Computed values

Q: What does HSE06 give for rhombohedral ordered Mg0.8Zn0.2S (space group R3m) (lattice fixed to that of Mg4ZnSe5)?
A: The calculated energy gap is 3.25 eV.

Q: What does PBEsol+DMFT give for orthorhombic CoAg3Ti3Al (space group C222)?
A: The calculated energy gap is 0.00 eV.

Task: estimate the HSE06 result for a (001) thin film of BaCaSn (thickness ~10 Å, Mg replacing the outermost Ba atoms).
Answer: calculated energy gap 0.43 eV

Q: What does PBEsol give for rhombohedral Cd4Mg3S6Se (space group R3m)?
A: The calculated energy gap is 1.50 eV.

Measurements on TlAsS2 (P21/c) find a band gap of 2.25 eV (lorandite, single crystal, polarized optical spectroscopy).
Q: What does TASK give for lorándite TlAsS2 (after r2SCAN+rVV10 structural relaxation)?
A: The calculated energy gap is 2.37 eV.

Task: estimate the B3PW91 result for hexagonal BaPdO3 (space group P63mc).
Answer: calculated energy gap 3.58 eV

Q: What does LDA give for TiWInC (space group P-6m2)?
A: The calculated energy gap is 0.00 eV.

Q: What does r2SCAN give for orthorhombic Rh3Zn2Al (space group Cmmm)?
A: The calculated energy gap is 0.00 eV.

Q: What does PBEsol give for MnRu2Sn (space group Fm-3m) (remark: not the ground state)?
A: The calculated energy gap is 0.00 eV.

Q: What does HSE06 give for tetragonal CaRuC (space group P4/nmm)?
A: The calculated energy gap is 0.00 eV.

Task: estimate the r2SCAN+rVV10 result for monoclinic In2HfGeTe6 (space group P21/m).
Answer: calculated energy gap 0.00 eV

Q: What does HSE06 give for rhombohedral Ni2Fe3P6TeO24 (space group R3)?
A: The calculated energy gap is 1.35 eV.

Q: What does HSE06+D3(BJ) give for YLu2F3Br6 (space group C2/m) (-0.5% uniaxial strain along [001])?
A: The calculated energy gap is 4.85 eV.

Task: estimate the r2SCAN+U result for ErCu3Fe4O12 (space group Im-3) (remark: 4f levels left out).
Answer: calculated energy gap 0.94 eV

Q: What does HSE06 give for orthorhombic ordered SnTe0.2S0.8 (space group Cmc21)?
A: The calculated energy gap is 1.47 eV.

Experiment gives CdSiAs2 (I-42d) a band gap of 1.55 eV.
Task: estimate the HSE06 result for tetragonal CdSiAs2 (space group P-4m2).
Answer: calculated energy gap 0.31 eV

Measurements on Mo0.5Ru0.5 (alloy) find a band gap of 0 eV (a metal, no gap).
Q: What does r2SCAN give for monoclinic MoRu (space group C2/m)?
A: The calculated energy gap is 0.00 eV.

Q: What does r2SCAN give for orthorhombic NbNi2Zn (space group Pmmn)?
A: The calculated energy gap is 0.00 eV.

Q: What does HSE06 give for tetragonal Sr2OSe (space group P4/nmm)?
A: The calculated energy gap is 3.42 eV.

Task: estimate the r2SCAN result for Ga2Al2NAs3 (space group Cm) (remark: doubtful: the gap is so narrow that the bands may be crossed or inverted).
Answer: calculated energy gap 0.03 eV

Q: What does r2SCAN give for rhombohedral Rb2LiAl3H12 (space group R-3m)?
A: The calculated energy gap is 3.75 eV.

Task: estimate the r2SCAN result for CsRbH2Cl4 (space group I422) (at 1.5 GPa).
Answer: calculated energy gap 6.32 eV

Task: estimate the HSEsol result for Sr2AgAuCu2Si4 (space group C222).
Answer: calculated energy gap 0.00 eV

Q: What does HSE06 give for trigonal AlAg (space group P-3m1) ((4,4) superlattice)?
A: The calculated energy gap is 0.00 eV.